Computed values

r2SCAN gives ReTiInO7 (R3, no. 146) a theoretical density of 3.80 g/cm³, a ΔE vs. competing phases of 152 meV/atom and a cohesion energy of 5.52 eV atom⁻¹.

PBE predicts that BaGe (Cmcm) (remark: doubtful) has a Fermi velocity averaged over the Fermi surface of 3.962 10⁵ m/s.

r2SCAN+rVV10 predicts that ZnOHF (Pnma, no. 62) has a mean refractive index change per unit pressure of 2.77 10⁻³ per GPa, a highest photoelastic stress coefficient of 4 per TPa, a largest longitudinal-mode acousto-optic figure of merit of 1.05 10⁻¹⁵ s³/kg and a max. Brillouin FOM (n⁷p²/ρv) of 38.5 10⁻⁹ m² s/kg.

HSE06 gives Mg4P2Te (R-3m, no. 166) a calculated minimum direct band gap of 2.51 eV, a theoretical density of 3.20 g/cm³ and a ΔE vs. competing phases of 42 meV/atom.

PBEsol gives MgSr3O4 (Pm-3m, no. 221) a bulk modulus B_0 of 101 GPa.

LDA gives Hf2N2S (P-3m1, no. 164) (under an applied pressure of 9 GPa) a calculated smallest valence-to-conduction band gap at the same k-point of 1.873 eV.

GLLB-SC predicts that Bi2Mg2Ca (P-3m1, no. 164) has an electron effective mass of 0.07 m₀.

HSE06 predicts that AgLiTe (P4/nmm, no. 129) has a calculated energy band gap of 1.95 eV.

r2SCAN predicts that Co4TaP2 (P4_2/mnm, no. 136) has a site magnetic moment (max.) of 1.18 μB, a saturation magnetization of 0.66 T, a magnitude of the spin polarization at the Fermi level of 58 % and a ferromagnetic stabilization energy relative to the lowest competing magnetic order of 11 meV per magnetic atom.

r2SCAN predicts that double perovskite TaScBa2O6 has a theoretical density of 7.09 g/cm³, a ΔE vs. competing phases of -103 meV/atom and a cohesion energy of 6.81 eV atom⁻¹.

r2SCAN gives Al6Co2Ce (P4/mmm, no. 123) a cell volume per atom of 16.2 Å³ per atom.

r2SCAN+rVV10 predicts that a sheet of MnPS3 (C2/m) (1 layer) (remark: not the ground state) has an energy of cleavage of 0.26 J/m2.

r2SCAN+D4 gives PSBr3 (Pnma, no. 62) a formation enthalpy of -0.36 eV atom⁻¹.

optB86b-vdW predicts that TaS2 (C2/m) has a magnetic moment of 0.00 μB/atom.

r2SCAN+U gives Mn2O3 (Pmmn, no. 59) a cell volume per atom of 10.9 Å³ per atom. Experimentally, Mn2O3 (Ia-3) has a volume of 10.43 Å³/atom (diffraction).

r2SCAN gives TaInO3 (Fd-3m, no. 227) a cell volume per atom of 14.8 Å³ per atom.

r2SCAN+rVV10 with independent particles and G0W0's gap, where absorption reaches 1 per μm predicts that CdLu2Se4 (Fd-3m, no. 227) (gap: G0W0, wavelength: 589, thickness: 500) has a photon energy at which the absorption coefficient reaches 1 μm⁻¹ of 2.09 eV.

PBE predicts that Li2BeF4 (Fd-3m) has a shear modulus of 46 GPa and an elastic modulus of 114 GPa.

r2SCAN+rVV10 predicts that HfSe2I2 (C2/m) has a theoretical density of 6.09 g/cm³, a ΔE vs. competing phases of 17 meV/atom and a cohesion energy of 3.96 eV atom⁻¹.

PBEsol gives rock-salt MgSe (Fm-3m) (+3.6% shear strain between [110] and [001]) (remark: without LO-TO splitting) a highest optical phonon frequency at Γ of 190 cm⁻¹.

r2SCAN gives ordered Zr0.5Ti0.5Ge (Cmcm, no. 63) a theoretical density of 6.43 g/cm³, a ΔE vs. competing phases of 113 meV/atom, a cohesion energy of 5.24 eV atom⁻¹ and a N(E_F) of 0.35 per eV per atom.

PBE predicts that SnRhFe2 (F-43m, no. 216) has a theoretical density of 9.53 g/cm³, a ΔE vs. competing phases of 133 meV/atom, a cohesion energy of 4.77 eV atom⁻¹ and a N(E_F) of 0.46 per eV per atom.

r2SCAN+rVV10 gives Ga4Ba7Sb9 (Pmmn, no. 59) a flat-surface absorptance averaged over the solar spectrum of 62 %, a plasmonic quality factor −ε_1/ε_2 at 1550 nm of 0.00, a R(1550 nm) of 35 %, a visible light transmittance of a film 10 nm thick of 33 %, a polarization contrast in reflectance at 1550 nm of 2 points and a ratio of the second-largest to the largest principal plasma energy of 0.06.

PBEsol predicts that PbPd2Y (Fm-3m, no. 225) (with the lattice vectors of YPd2Sn) has an avg. NN distance r_NN of 2.898 Å and a mean bond length between the Pb site and its 8 nearest neighbours of 2.898 Å.

HSE06 gives SrSbO2Br (Cmcm, no. 63) a cell volume per atom of 20.2 Å³ per atom.

vdW-DF-cx predicts that Tl3TaSe4 (I-43m) has a theoretical density of 7.69 g/cm³ and a ΔE vs. competing phases of -20 meV/atom.

PBE gives Y2CeSi2 (P4/mbm, no. 127) a theoretical density of 5.21 g/cm³, a ΔE vs. competing phases of 100 meV/atom, a cohesion energy of 4.97 eV atom⁻¹ and a N(E_F) of 1.96 per eV per atom.

PBEsol gives Ti (P6/mmm, no. 191) ((0001) in-plane biaxial strain of -1.5%) an a of 4.447 Å, a c of 2.820 Å, a theoretical density of 4.939 g/cm³, an avg. NN distance r_NN of 2.651 Å, a minimum first-shell coordination distance d_min of Ti of 2.567 Å and a maximum distance from Ti to its first-shell neighbors of 2.929 Å. In experiments on Ti (omega, P6/mmm), a = 4.614, c = 2.832 Å (polycrystal, metastable phase retained after 11 GPa shock, high purity, neutron diffraction). In experiments on unstrained Ti (P63/mmc), the density is 4540 kg/m³ (at STP).

HSE06+D3 gives HfSrP2 (R-3m, no. 166) a cell volume per atom of 21.6 Å³ per atom.

LDA predicts that BaSn5 (P6/mmm) has a cell volume per atom of 30.2 Å³ per atom.

r2SCAN gives Lu2O2Te (I4/mmm, no. 139) a theoretical density of 9.36 g/cm³ and a cohesion energy of 6.48 eV atom⁻¹.

r2SCAN gives fcc Cu ((001) in-plane biaxial strain of -2.25%) a density of states within about 0.2 eV of the Fermi energy of 0.282 states/eV per atom, a Fermi velocity averaged over the Fermi surface of 11.46 10⁵ m/s, a direction-averaged Drude plasma frequency of 9.330 eV, a bare in-plane plasma frequency ω_p,ab of 9.309 eV, a c-axis Drude plasma frequency of 9.373 eV and a directionally averaged resistivity–mean free path product of 6.489 10⁻¹⁶ Ω m². When unstrained Cu (Fm-3m) is measured, the plasma energy is 8.7 eV (Drude fit with constant interband permittivity), the plasma energy is 9.3 eV (bulk, Drude parameter) and the plasma energy is 8.8 eV (Drude fit to optical data).